First-principles data

Ni2PdSb6 [P-31m] by r2SCAN meta-GGA -> EFG Vzz (Ni) 0.24 ×10²¹ V/m², asymmetry parameter of the electric field gradient at Ni 0.00, abs(CQ) for Ni 0.928 MHz, highest nuclear quadrupole resonance frequency of nickel 0.464 MHz, EFG Vzz (Pd) -3.37 ×10²¹ V/m², asymmetry parameter of the electric field gradient at Pd 0.00
LiCrPO4 [P2_1/m] by r2SCAN+U -> θCW -260 K
Sr2NiZrO6 [Fm-3m] by r2SCAN+U (remark: has imaginary modes) -> min. phonon freq. (imag. as negative) -51 1/cm, maximum phonon wavenumber 810 1/cm
cubic VN(100)/tetragonal NdOBr(001) junction by r2SCAN+rVV10 -> shortest nearest-neighbor distance across the interface 3.04 Å, interfacial dipole 0.36 eV
Sc7ZrAs8 [Fm-3m] by r2SCAN meta-GGA -> total magnetic moment per atom 0.00 μB/atom
Zr3Co2PdAl3 [P31m], neutral Zr vacancy defect, vs. pure elements, 27 atoms/cell by HSE06 hybrid DFT (remark: doubtful: it includes the strain energy of another functional's geometry) -> formation energy 4.14 eV
TaV2C [Cmcm], (041) face by r2SCAN meta-GGA -> surface energy σ 3.06 J m-2
MnAlO4 [I41md] by r2SCAN+U -> spontaneous magnetization 0.43 T, spin polarisation at the Fermi level 99 %
LuCuSi [P6_3/mmc] by r2SCAN meta-GGA -> volume 17.4 Å^3/atom [lab value: volume = 17.33 Å³/atom (diffraction)]
Hf3Zr2N5 [C2/m] by DFT (PBEsol) -> computed electronic band gap 0.00 eV
AsS2 [P-1], electrons in the conduction band by HSE06 + spin-orbit coupling -> Seebeck coefficient at 300 K and a carrier concentration of 1e+18 cm⁻³ -603 μV/K, Seebeck coefficient at 300 K and a carrier concentration of 1e+19 cm⁻³ -406 μV/K, Seebeck coefficient at 300 K and a carrier concentration of 1e+20 cm⁻³ -218 μV/K, Seebeck coefficient at 300 K and a carrier concentration of 1e+21 cm⁻³ -70 μV/K
Ca2MgFeSi4O12 [C2] by r2SCAN+U and HSE06 -> maximum polar LO phonon wavenumber 1136 1/cm
WOBr4 [I4], O antisite on the Br site, in equilibrium with the host's decomposition products by r2SCAN+rVV10 with HSE06 band edges -> formation energy E_f of the defect with charge +1 for a Fermi level at the top of the valence band 1.44 eV, formation energy E_f of the defect with charge 0 for a Fermi level at the top of the valence band 1.85 eV, formation energy E_f of the defect with charge -1 for a Fermi level at the top of the valence band 2.85 eV
HfIrPdGa [I-4m2] by r2SCAN meta-GGA -> electronic DOS at the Fermi energy 0.16 per eV per atom
BiScO4 [Cmmm], Bi antisite on the Sc site, in equilibrium with the host's decomposition products by r2SCAN with HSE06 band edges (remark: further charges may be stable) -> formation energy E_f of the defect with charge +2 for a Fermi level at the top of the valence band -2.71 eV
La2InSn [Amm2] by r2SCAN meta-GGA -> bulk modulus K 54 GPa